First-principles data

formula, symmetry, case, theory, result, experimental value
Zr5N6, C2/m, -, r2SCAN meta-GGA, mean atomic volume 13 A^3/atom, -
Zr8Y2O19, P-4m2, -, GW (G0W0 from r2SCAN), computed bandgap energy 3.9 eV, "Zr0.8Y0.2O1.9 (alloy, Fm-3m): optical gap 6.0 eV (direct allowed transition fit; aerosol-assisted CVD film, Tauc plot)"
AgSnSbSe3, P21/m, -, r2SCAN+rVV10, shear modulus μ 15.2 GPa; E 38.9 GPa; transverse contraction ratio 0.28; ρ_calc 6.26 g cm⁻³; modulus of hydrostatic compression 22.1 GPa; universal anisotropy index A^U 3.3, -
GaTi2, P6_3/mmc, -, BLYP, ΔH_f -0.3 eV per atom, "formation enthalpy -117 kJ/mol (powder, 298 K, direct synthesis calorimetry)"
AlPd2Mg2, C2/c, -, r2SCAN meta-GGA, Pd-4d N(E_F) per eV per Pd atom 0.13; Al-3p N(E_F) per eV per Al atom 0.59, -
CuCm4O7, C2/m, -, r2SCAN meta-GGA, magnitude of m_s(Cu) with SOC 0.45 μB, -
Rh4Ru, I4/m, -, r2SCAN meta-GGA, average Bader charge of Ru 0.21 e; average Bader charge of Rh -0.05 e, -
In2ZnGeAs4, I-42m, -, HSE06 hybrid DFT, computed direct band gap 0.647 eV; hole conductivity effective mass (directional harmonic mean) 0.099 m_0, -
K2Ca6Si4O15, P2/c, "N on O's site, site 2e at 0 0.26 0.25", DD-RSH-CAM, (−/0) acceptor level above the valence band 3.79 eV; (−/0) acceptor level below the conduction band 4.96 eV, -
Be6CdS7, R3m, -, GGA-PBEsol, lowest optical-branch frequency at the BZ center (negative for an imaginary mode) 43.40 cm⁻¹; one-third of the trace of the high-frequency dielectric tensor 5.617; directionally averaged long-wavelength refractive index 2.370; optical birefringence (extraordinary minus ordinary) 0.061, -
Ga3PAs2, I-4m2, -, GGA-PBEsol, lowest optical-branch frequency at the BZ center (negative for an imaginary mode) 71.88 cm⁻¹; average κ_L at 300 K 30.77 W m-1 K-1; κ_ph(300 K) perpendicular to the c axis 33.54 W m-1 K-1; direction-averaged lattice contribution to the thermal conductivity at 300 K with every element isotopically pure 31.35 W m-1 K-1, -
NaCo2(SeO4)2(OH)·H2O, Cm, -, r2SCAN+rVV10, mean atomic volume 11 A^3/atom, -